Simulation summary

SCAN run on α-germanium(II) telluride, (0001) biaxial strain, ε = -1.6% finished: mean atomic volume = 25.9 Å³ per atom; vs observed: unstrained GeTe (Fm-3m): volume = 27.16 Å³/atom (diffraction)
DFT (r2SCAN) run on orthorhombic Mn2BeP2 (space group Ibam, no. 72) finished: magnetic moment per atom = 0.00 Bohr magnetons per atom
GFN1-xTB (tight binding) run on tetragonal B3N2P (space group I-4m2, no. 119) finished: mean atomic volume = 7.8 Å³ per atom
DFT (r2SCAN) run on tetragonal potassium bromoplatinite (space group P4/mmm, no. 123), (001)-plane biaxial strain: +2%, cell clamped out of plane (remark: doubtful) finished: harmonic mean of the directional hole effective masses = 3.969 m0